Computed values

At the DFT-HSE06 level, VGeO$_{4}$ (I$\bar{4}$, #82) (-3% strain applied along the [001] axis) shows a largest spin moment on one atom of 0.798 μB.
At the HISS level, MoSn$_{2}$Se$_{6}$ (C2/m, #12) shows a largest spin moment on one atom of 1.849 μB.
According to DFT-HSE06, Mg$_{2}$Mn$_{2}$S$_{3}$Se (Cm, #8) (+1% strain applied along the [001] axis) has a largest spin moment on one atom of 4.474 μB, an energy relative to the unstrained cell of 0.474 meV/atom and a uniaxial stress, positive in tension of 0.668 GPa.
At the mBEEF level, PrSF (P4/nmm, #129) shows a largest spin moment on one atom of 1.920 μB.
At the DFT-PBEsol level, GdZnAsO (P4/nmm, #129) shows a largest spin moment on one atom of 6.762 μB.
At the r2SCAN+D3(BJ) level, CuAu$_{3}$F$_{8}$ (C2/m, #12) (remark: doubtful: two programs disagree under rVV10) shows a largest spin moment on one atom of 0.686 μB and an energy of mixing from AuF2 and CuF2 in the Cmce structure of -10.85 meV/atom.
According to DFT-r2SCAN, OsNO2F6 (Cmmm) (at 6 GPa) (remark: doubtful: differences from other cells or methods may come from unequal k-meshes, smearings or other settings) has a largest spin moment on one atom of 1.425 μB.
At the DFT-r2SCAN level, the (010) surface of FeBi2HfO6 (P21/c) (12.0 Å film) shows a largest spin moment on one atom of 3.471 μB.
According to DFT-r2SCAN, silicon-site iron (FeSi) in SiO$_{2}$ (I$\bar{4}$2d, #122) (25% Fe-doped) (remark: doubtful: the cells may differ in a second way, such as a distortion that only some of them made, so their differences needn't come from the stated change) has a largest spin moment on one atom of 3.245 μB.
At the DFT-r2SCAN level, Sr3CoNbO7 (Aea2) shows a largest spin moment on one atom of 2.870 μB.
At the DFT-r2SCAN level, CeCuSi (P63/mmc) shows a largest spin moment on one atom of 0.571 μB. Experiment gives it an ordered moment of 1.25 μB (polycrystal, for Ce, 2.5 K, neutron powder diffraction).
According to DFT-PBEsol, Fe$_{3}$Pt$_{2}$ (I4/mmm, #139) has a largest spin moment on one atom of 2.690 μB, a magnetocrystalline anisotropy (positive for an easy axis) of -0.439 meV/atom, a magnetocrystalline anisotropy per volume (positive for an easy axis) of -5.477 MJ/m³ and an orbital moment of the most magnetic element of 0.042 μB.
According to DFT-r2SCAN, a CoPtCu$_{2}$(100) slab (I$\bar{4}$m2, #119) (7.4-Å-thick slab) has a largest spin moment on one atom of 2.151 μB.
At the DFT-r2SCAN level, Sr$_{2}$CrNbO$_{6}$ (C2/m, #12) (+3% strain along [010], no Poisson relaxation) (remark: not the ground state) shows a largest spin moment on one atom of 2.499 μB, an energy relative to the unstrained cell of 10.36 meV/atom and a uniaxial stress, positive in tension of 8.803 GPa.
At the HISS level, a CaMnOS(100) slab (Cmc2$_{1}$, #36) (3.7-Å-thick slab) (remark: not the ground state) shows a largest spin moment on one atom of 4.110 μB.
According to DFT-r2SCAN, Cd2FeHgTe4 (Pmm2) (+2.25% uniaxial strain along [010], other dimensions held) has a largest spin moment on one atom of 3.453 μB, an energy relative to the unstrained cell of 3.468 meV/atom and a uniaxial stress, positive in tension of 1.453 GPa.
According to DFT-PBEsol, Ce2RhCuGe4 (Amm2) has a largest spin moment on one atom of 0.415 μB.
At the DFT-r2SCAN level, a neutral Ba vacancy (site 1 of 2) in Ba3Ti2PbO9 (Amm2) (30-atom cell) shows a largest spin moment on one atom of 0.713 μB.
According to DFT-HSE06, PbCoS$_{2}$ (P4/nmm, #129) (antiferromagnetic order between adjacent (100) planes) (remark: doubtful) has a largest spin moment on one atom of 0.995 μB.
According to DFT (LDA), CaMoSiO$_{5}$ (C2/c, #15) (remark: doubtful: the moment doesn't fit the electron count, so bands are partly filled on this k-mesh) has a largest spin moment on one atom of 1.222 μB.
At the MS-B86bl level, monoclinic FeTlNa2O4 (P2/m, No. 10) shows a largest spin moment on one atom of 4.071 μB.
According to DFT-PBEsol, a RuAgCu$_{2}$(11$\bar{2}$0) slab (P3m1, #156) (8.0-Å-thick slab) (remark: doubtful) has a largest spin moment on one atom of 0.324 μB.
At the WC level, PbCuF$_{4}$ (C2/m, #12) (remark: doubtful: a missing or small moment may come from starting with too little spin, or none) shows a largest spin moment on one atom of 0.000 μB.
At the vdW-DF2 level, Br substituting for O (4-fold site) in Ba4Ta2O9 (P63/m) (1 in 18) (remark: doubtful: differences from other cells or methods may come from unequal k-meshes, smearings or other settings) shows a largest spin moment on one atom of 0.551 μB.
At the DFT-r2SCAN level, a 2D sheet of CuC$_{4}$N$_{2}$H$_{4}$Cl$_{2}$ shows a largest spin moment on one atom of 0.610 μB.
At the DFT-HSE06 level, KTiF$_{2}$Cl$_{2}$ (P4/mmm, #123) shows a largest spin moment on one atom of 0.909 μB.
At the LDA+U level, Ni$_{2}$Mo$_{3}$O$_{8}$ (P6$_{3}$mc, #186) shows a largest spin moment on one atom of 1.714 μB. Experimentally, Ni2Mo3O8 (P63mc) has an ordered moment of 1.1 μB (hexagonal, polar honeycomb M2Mo3O8 type, single crystal, for Ni, 2 K, single-crystal neutron diffraction).
At the PBE0 level, Rb2FeO4 (Cmcm) shows a largest spin moment on one atom of 1.542 μB.
According to B1WC, CrScNa2Se4 (P2/m, No. 10) (spins parallel) has a largest spin moment on one atom of 3.071 μB.
At the r2SCAN+rVV10 level, BaSrLaRuO$_{6}$ (F$\bar{4}$3m, #216) (remark: not the ground state) shows a largest spin moment on one atom of 1.814 μB.
According to DFT-r2SCAN, CsFe$_{2}$P$_{2}$ (I4/mmm, #139) (constrained to the CsFe$_{2}$As$_{2}$ lattice) (remark: doubtful) has a largest spin moment on one atom of 1.077 μB.
According to DFT-HSE06, GeMoTe3 (R-3) has a largest spin moment on one atom of 2.607 μB.